Within hybrid DFT (HSE06), the Sc₆PtCu₅ (010) surface in Cmmm, no. 65 (6.8 Å thick film) is found to have a computed Eg of 0.0 eV.

Ag₄Al₃ in P1̄, no. 2 was studied in DFT (r2SCAN), where its computed Eg equals 0.0 eV.

ordered TiGe₀.₅Si₁.₅ in Cm, no. 8 was studied in hybrid DFT (HSE06), where its computed Eg equals 0.0 eV.

Within DFT (r2SCAN), Mg₂Pd₅Pt₅ in C2/m, no. 12 is found to have a computed Eg of 0.0 eV.

Within WC, Mg3HgZn2S6 in P1 (Cm order with 33% unlike pairs) is found to have a computed Eg of 1.9 eV.

Rb₃CuCl₄ in Pmn2₁, no. 31 was studied in r2SCAN+rVV10, where its computed Eg equals 2.8 eV.

Within hybrid DFT (HSE06), CoCr2SeS3 in Imm2 is found to have a computed Eg of 1.4 eV.

Within DFT (LDA), 2H-zinc(II) selenide is found to have a computed Eg of 1.1 eV. As measured, it has a band gap of 2.83 eV (wurtzite, 300 K).

NaK₂Cl₃ in I4/mmm, no. 139 was studied in r2SCAN+D3(BJ), where its computed Eg equals 5.8 eV.

CsU(AsO₄)₂ in P3̄m1, no. 164 was studied in hybrid DFT (HSE06), where its computed Eg equals 3.9 eV.

NiO (nickel monoxide) in Pm3̄m, no. 221 was studied in DFT (r2SCAN) (remark: not the ground state), where its computed Eg equals 0.0 eV. As measured, NiO (rocksalt (cubic), Fm-3m) has a band gap of 4.0 eV.

Within hybrid DFT (HSE06), BaAgSi in P6₃/mmc, no. 194 is found to have a computed Eg of 0.0 eV.

Sc₄SiTe₃ in I4/mmm, no. 139 was studied in hybrid DFT (HSE06), where its computed Eg equals 0.0 eV.

Sc₃ZrRu₄ in Im3̄m, no. 229 was studied in SCAN, where its computed Eg equals 0.0 eV.

Ti₂Mn₄Al₃ in P3̄m1, no. 164 was studied in DFT (r2SCAN), where its computed Eg equals 0.0 eV.

Within DFT (r2SCAN), Ir4SiP in P4/mmm is found to have a computed Eg of 0.0 eV.